Task: estimate the GAM result for AcGaF6 (R-3m).
Answer: calculated band gap Eg 6.35 eV

Task: estimate the RS-DDH result for ordered Mg0.4Cd0.6Se (#8).
Answer: calculated band gap Eg 2.36 eV

Task: estimate the hybrid DFT (HSE06) result for a (101) thin film of RhAu4 (~10 Å thick ({531} of the parent cubic lattice), outermost Au replaced by Cu).
Answer: calculated band gap Eg 0.00 eV

Task: estimate the HSE06+D3(BJ) result for Mg2In2Se5 (#164).
Answer: calculated band gap Eg 1.51 eV

Task: estimate the hybrid DFT (HSE06) result for Li3LaCe2S6 (#12).
Answer: calculated band gap Eg 2.67 eV

Task: estimate the hybrid DFT (HSE06) result for LaY3V4O16 (#21).
Answer: calculated band gap Eg 4.51 eV

Task: estimate the hybrid DFT (HSE06) result for K3AgCu2F9 (#164).
Answer: calculated band gap Eg 0.51 eV

Q: What does r2SCAN+rVV10 give for Ra4SeS3 (Cmmm)?
A: The calculated band gap Eg is 2.61 eV.

Task: estimate the hybrid DFT (HSE06) result for Sc2AlN3 (#164) ((0001) in-plane biaxial strain of -1%).
Answer: calculated band gap Eg 1.41 eV

Task: estimate the hybrid DFT (HSE06) result for Na2In2B2P4O16(OH)2 (P21/c).
Answer: calculated band gap Eg 6.39 eV

Q: What does hybrid DFT (HSE06) give for gamma-Ti3O5 (C2/c)?
A: The calculated band gap Eg is 0.79 eV.
Measurements on Ti3O5 (C2/m) find a band gap of 0.3 eV (single crystal, 295 K, onset of optical conductivity from polarized reflectivity).

Q: What does hybrid DFT (HSE06) give for Zr4C2AsSe (#187)?
A: The calculated band gap Eg is 0.00 eV.

Q: What does hybrid DFT (HSE06) give for K3Bi3TiS8 (#166)?
A: The calculated band gap Eg is 2.01 eV.

Q: What does DFT (r2SCAN) give for ScGa2AlN4 (Cmmm) (+3% biaxial strain in the (010) plane, other dimensions held)?
A: The calculated band gap Eg is 0.59 eV.

Q: What does hybrid DFT (HSE06) give for CaCo2Cl6 (#12)?
A: The calculated band gap Eg is 4.49 eV.

Task: estimate the r2SCAN+U result for wolframite-type magnesium tungstate.
Answer: calculated band gap Eg 3.95 eV
In experiments on it, the band gap is 4.06 eV (wolframite, direct, optical absorption).